## alpha-LiFePO4
PBE0 results
spin magnetic moment of Fe: 3.46 μB
experiment: ordered moment = 4.09 μB (olivine, orthorhombic, for Fe, quoted from earlier work)

## FeTe2O5Br [No. 14]
revPBE results
remark: it relaxed far from the starting structure
spin magnetic moment of Fe: 3.67 μB
experiment: ordered moment = 4.02 μB (single crystal, for Fe, amplitude of incommensurate modulated moment, combined 1.8 K and 5 K data, neutron diffraction)

## orthoferrosilite (FeSiO3)
revPBE+D3 results
remark: D3 may have made this false; it relaxed far from the starting structure
spin magnetic moment of Fe: 3.38 μB